CaPt6CuB2 [P6/mmm] by r²SCAN → ΔHf -0.53 eV atom⁻¹
Sr2CuGe2O7 [P-421m] by r²SCAN → V/N 14.9 Å³ per atom
V2B3 [Cmcm], at 300 kelvin by r²SCAN → 100 × F_cubic/F_harmonic at classical thermal displacements 12, % of heat-carrying phonon scattering from 4ph processes 1, coherences' conductivity κC as a percentage of total lattice thermal conductivity 1
face-centered cubic Al(110) deposited on tetragonal Ga2AsP(100) [zincblende (110)] by r2SCAN+rVV10 → shortest nearest-neighbor distance across the interface 2.39 Å, interface dipole -0.742 eV
HfNb5C6 [C2/m], (131)-oriented surface by r²SCAN → specific surface energy 1.63 J m-2
Hf3Ge [P42/n], (110) surface, ending in 2 Hf over HfGe by r²SCAN → specific surface energy 1.88 J m-2
ordered GaP0.6As0.4 [C2], (100)-oriented surface, 13.1 Å thin film by PBEsol → calculated VBM–CBM gap 0.92 eV [measured: bulk GaP0.6As0.4 (alloy, F-43m): band gap = 2.1 eV (300 K)]
F-43m ZnSe(110) on Pmc21 ScAlN2(110) [wurtzite (10-10)] by r2SCAN+rVV10 with HSE06 band edges → valence band discontinuity ΔEv (positive if higher in ZnSe) 0.91 eV, conduction band discontinuity ΔEc (positive if higher in ZnSe) -0.96 eV
Na2Co2MnO6 [C2/m] by r2SCAN+U shifted to the HSE06 gap → direct absorption onset at α = 1 μm⁻¹ 3.77 eV, calculated absorption onset energy minus bandgap 0.13 eV, direct absorption onset at α = 10 μm⁻¹ 4.00 eV, absorption coefficient at 589 nm from direct transitions 0.00 per μm, maximum theoretical PV efficiency for a 0.5-micrometer-thick absorber (direct absorption only) 0.3 %
BaSr2Sb2 [P-3m1] by LDA → V/N 37.7 Å³ per atom
Pt2AgZn2 [P4/mbm] by r²SCAN → plasma energy 6.38 eV, Fermi-surface rms average of vF 9.90 ×10⁵ m/s, bulk resistivity × electron mean free path 12.4 ×10⁻¹⁶ Ω m², minimum plasma frequency 5.88 eV, largest principal plasma frequency 7.27 eV, product of resistivity and electron mean free path along the most favourable axis 9.19 ×10⁻¹⁶ Ω m²
InSiSe3 [P-31m], indium vacancy, at the defect's most favorable μ limit by r2SCAN+rVV10 with HSE06 band edges (remark: further charges may be stable) → formation energy with the Fermi level at midgap 2.88 eV
Mg5FeRh6 [Immm] by r²SCAN → V/N 14.4 Å³ per atom
Ba2Pd6SnSb [C2/m] by r²SCAN → elastic stiffness constant C46 -7.6 GPa
CsRbAs2O5 [P1] by PBEsol → mass density 4.319 g cm⁻³, mean distance to the closest neighbouring atom 2.017 Å, lattice constant a 5.136 Å, b lattice parameter 6.369 Å, lattice parameter c 6.384 Å, mean As-site bond distance (CN = 5) 1.972 Å
MgNi4Ag [F-43m] by r²SCAN → calculated VBM–CBM gap 0.00 eV
CaMg2CdTe2Se2 [I4/mmm] by PET-MAD-S 1.6 (machine-learned potential) → elastic stiffness c44 29.47 GPa, max. Γ phonon freq. (computed cell) 215.6 1/cm, νH 0.252, longitudinal sound velocity vl (polycrystalline) 4.354 km/s, polycrystalline transverse sound velocity 2.509 km/s, Debye temperature from elastic wave velocities 281.2 K
CsSBr2 [C2] by r2SCAN+rVV10 shifted to the HSE06 gap → long-wavelength refractive index 1.92, high-frequency dielectric constant ε∞ 3.69, refractive index n (λ = 589 nm) 2.10, long-wavelength refractive-index anisotropy 0.578, birefringence at 589 nm 0.883, direct absorption onset at α = 1 μm⁻¹ 2.91 eV
Ag5SF2 [Cm] by r²SCAN → plasma energy 3.04 eV, Fermi-surface rms average of vF 6.21 ×10⁵ m/s, bulk resistivity × electron mean free path 35.9 ×10⁻¹⁶ Ω m², minimum plasma frequency 0.94 eV, largest principal plasma frequency 4.86 eV, product of resistivity and electron mean free path along the most favourable axis 14.5 ×10⁻¹⁶ Ω m²
silicon monoselenide (SiSe) [Cmc21] by r2SCAN+rVV10 → ΔHf -0.33 eV atom⁻¹
Na4FeIn3O8 [R-3m] by r2SCAN+U → formation energy relative to the convex hull 19 meV/atom, mass density 5.39 g cm⁻³
Ir(001) on O-ended PtCoO2(01−11) (delafossite structure) by r2SCAN+rVV10 → interfacial work of separation 2.95 J m-2, adhesion work (no more than twice the surface energy of the metal) 2.95 J m-2, wetting angle 100 degrees, equilibrium interface separation deq 1.48 Å
Ca4BiTe2Br [Cccm] by PET-OMat-S+D3(BJ) (machine-learned potential) → V/N 31.1 Å³ per atom
Rb3InSb2 [Ibam] by r2SCAN+rVV10 → Sb quadrupolar coupling constant CQ (absolute value) 336 MHz, highest pure quadrupole resonance frequency of antimony 100 MHz
Mg3WN4 [Pmn21] by r²SCAN → electronic contribution to the dielectric constant from r2SCAN 4.57
cesium thiocyanate (CsSCN) [Pnma], substitutional fluorine on the sulfur site by DD-RSH-CAM → transition level (+/-) above Ev 2.75 eV, transition level (+/-) below Ec 4.56 eV
B2NAs [R3m], cell parameters taken from B2NP by PBEsol → mean distance to the closest neighbouring atom 1.672 Å, mean As-site bond distance (CN = 4) 1.896 Å
C30H15IN9 [P1], 3 GPa by rVV10 → longest I–neighbour distance in the first coordination sphere 2.095 Å, relative change in volume ΔV/V0 -13.76 %
silicon (Si), argon hopping between interstitial positions, q = 0 by CCSD(T) embedded in RPA+ → ΔEm for three-dimensional migration 1.27 eV
Cs2SrSn2Se3S [Cm] by r²SCAN → conduction-band effective mass 0.40 mₑ
Cu2InGaO4 [P-3m1], n-type carriers by HSE06+SOC → (PF/τ)_max (300 K) 2.8 ×10¹⁰ W/(m K² s), (PF/τ)_max (600 K) 7.6 ×10¹⁰ W/(m K² s), (PF/τ)_max (900 K) 13 ×10¹⁰ W/(m K² s)
HfSe2.667S0.333 [P21/m], random solid solution by HSE06 → energy gap to the conduction band edge at the zone-boundary point k = (0.5, 0, −0.5) 1.11 eV, energy gap to the conduction band edge at the zone-boundary point k = (0, 0, 0.5) 1.39 eV